First-principles data

Hf5Ti5Ge6 [Amm2], neutral Ge vacancy (site 3 of 4), 32-atom cell; HISS; electronic DOS in a window of about ±0.4 eV centered on the Fermi energy: 0.446 states/eV per atom
W3Nb [Fm-3m], neutral W vacancy (VW) (next to 4 Nb and 4 W), periodic cell with 32 atoms; PBEsol; electronic DOS in a window of about ±0.4 eV centered on the Fermi energy: 0.553 states/eV per atom
Rh6WNb [P-3m1]; r²SCAN; electronic DOS in a window of about ±0.4 eV centered on the Fermi energy: 0.623 states/eV per atom
MoZrTi2Se8 [C2/m], ε_biax = -1.5% in the (100) plane; HSE06; electronic DOS in a window of about ±0.4 eV centered on the Fermi energy: 0.188 states/eV per atom; spin polarization near EF: 58.61 %; maximum spin magnetic moment on a single atom: 1.727 μ_B
Mo2Ti2CN3 [P3m1]; r²SCAN; electronic DOS in a window of about ±0.4 eV centered on the Fermi energy: 0.357 states/eV per atom; spin polarization near EF: 2.05 %; maximum spin magnetic moment on a single atom: 0.340 μ_B
indium(II) telluride [Fm-3m]; WC; electronic DOS in a window of about ±0.4 eV centered on the Fermi energy: 0.427 states/eV per atom
FeCo2Si [P42/mmc]; LDA; electronic DOS in a window of about ±0.4 eV centered on the Fermi energy: 0.890 states/eV per atom; spin polarization near EF: -49.74 %; maximum spin magnetic moment on a single atom: 2.655 μ_B [measured: FeCo2Si (L2_1 full Heusler, Fm-3m): ordered moment = 2.6 μB (for Fe, 300 K, XMCD at L2)]
Ga2MnMo3C2 [P3m1]; HISS; electronic DOS in a window of about ±0.4 eV centered on the Fermi energy: 0.367 states/eV per atom; spin polarization near EF: 4.83 %; maximum spin magnetic moment on a single atom: 3.477 μ_B
Ni12PtFe2Mn [I4/mmm], neutral Pt-on-Fe antisite (PtFe), periodic cell with 32 atoms; r²SCAN; electronic DOS in a window of about ±0.4 eV centered on the Fermi energy: 0.779 states/eV per atom; spin polarization near EF: -60.06 %; total magnetic moment per cell: 35.03 μ_B; maximum spin magnetic moment on a single atom: 3.766 μ_B
MoTa4S3Se7 [Cm], I dopant on a S site (IS) (site 3 of 3), substituted fraction x = 1/9; HSE06+D3(BJ) (remark: doubtful: the cells may differ in a second way, such as a distortion that only some of them made, so their differences needn't come from the stated change); electronic DOS in a window of about ±0.4 eV centered on the Fermi energy: 0.402 states/eV per atom
NiCu3Nb2 [P63/mmc], constrained to the Nb2Cu3Al lattice; PBEsol; electronic DOS in a window of about ±0.4 eV centered on the Fermi energy: 1.089 states/eV per atom
NiScMg [P4/mmm], neutral O in an interstitial position (O_i), periodic cell with 24 atoms; r²SCAN; electronic DOS in a window of about ±0.4 eV centered on the Fermi energy: 0.561 states/eV per atom
Al7AuSr2 [P4mm], neutral Al vacancy (VAl) (site 4 of 5), periodic cell with 40 atoms; PBEsol; electronic DOS in a window of about ±0.4 eV centered on the Fermi energy: 0.346 states/eV per atom
SnTe2 [I4/mmm], Sb substituting for Sn, 1 in 10; N12; electronic DOS in a window of about ±0.4 eV centered on the Fermi energy: 0.553 states/eV per atom
Sc3SbTe2 [C2/m], atomic ordering with Immm symmetry; r²SCAN; electronic DOS in a window of about ±0.4 eV centered on the Fermi energy: 0.636 states/eV per atom
AlCu2Hf [P63/mmc]; HSE06; electronic DOS in a window of about ±0.4 eV centered on the Fermi energy: 0.267 states/eV per atom
Nb10SnPb [C2/m]; HSE06; electronic DOS in a window of about ±0.4 eV centered on the Fermi energy: 0.618 states/eV per atom; highest Γ-point phonon frequency of the simulation cell: 245.9 1/cm
AlIrCoTi [P4222], constrained to the TiCoNiAl lattice; PBEsol+SOC; electronic DOS in a window of about ±0.4 eV centered on the Fermi energy: 0.606 states/eV per atom; maximum spin magnetic moment on a single atom: 0.730 μ_B; largest orbital moment magnitude on any atom: 0.013 μ_B
AlZn4Au3Ba2 [P-4m2], neutral Al vacancy (VAl), periodic cell with 40 atoms; optB88-vdW; electronic DOS in a window of about ±0.4 eV centered on the Fermi energy: 0.504 states/eV per atom
Al6PdCo5 [Cmmm], uniaxially strained by +1.5% along [010], zero transverse strain; PBEsol; electronic DOS in a window of about ±0.4 eV centered on the Fermi energy: 0.522 states/eV per atom; spin polarization near EF: 17.84 %; maximum spin magnetic moment on a single atom: 0.323 μ_B; strain energy per atom: 2.517 meV/atom; σ (uniaxial, tension positive): 4.713 GPa
V2P [Pnma]; rMS-RPBEl; electronic DOS in a window of about ±0.4 eV centered on the Fermi energy: 0.751 states/eV per atom
Ta2TiC2 [C2/c], B dopant on a C site (BC), substituted fraction x = 1/12; BEEF-vdW; electronic DOS in a window of about ±0.4 eV centered on the Fermi energy: 0.504 states/eV per atom
SrMg2Au4Al [R-3m], neutral Al interstitial, 32-atom cell; HSE06; electronic DOS in a window of about ±0.4 eV centered on the Fermi energy: 0.292 states/eV per atom
Cr2Nb2HfN5 [R3m], Mo dopant on a Cr site (MoCr) (site 1 of 2), substituted fraction x = 1/8; r²SCAN (remark: doubtful: the cells may differ in a second way, such as a distortion that only some of them made, so their differences needn't come from the stated change); electronic DOS in a window of about ±0.4 eV centered on the Fermi energy: 0.312 states/eV per atom; spin polarization near EF: -4.29 %; total magnetic moment per cell: 15.56 μ_B
AlPd7Ge2 [I4/mmm], neutral Pd vacancy (VPd) (11-fold site), periodic cell with 30 atoms; r²SCAN; electronic DOS in a window of about ±0.4 eV centered on the Fermi energy: 0.307 states/eV per atom
PbCdAs2 [Ama2], constrained to the CdSnAs2 lattice; r²SCAN; electronic DOS in a window of about ±0.4 eV centered on the Fermi energy: 0.147 states/eV per atom
beta-AuTi3 [Pm-3n], Pb dopant on an Au site (PbAu), substituted fraction x = 1/8; r2SCAN+SOC; electronic DOS in a window of about ±0.4 eV centered on the Fermi energy: 0.949 states/eV per atom
Al3Sc2SiGe [P1]; HSE06; electronic DOS in a window of about ±0.4 eV centered on the Fermi energy: 0.248 states/eV per atom
Ta4Ge3P [C2]; r²SCAN; electronic DOS in a window of about ±0.4 eV centered on the Fermi energy: 0.647 states/eV per atom; highest Γ-point phonon frequency of the simulation cell: 353.9 1/cm
TaSi2C3 [I-4m2]; MS-PBEl; electronic DOS in a window of about ±0.4 eV centered on the Fermi energy: 0.366 states/eV per atom
AlZn2Sr4Si5 [P-6m2]; LDA; electronic DOS in a window of about ±0.4 eV centered on the Fermi energy: 0.398 states/eV per atom
La4Pd3Rh [Cm], Cm order; r2SCAN+SOC; electronic DOS in a window of about ±0.4 eV centered on the Fermi energy: 0.663 states/eV per atom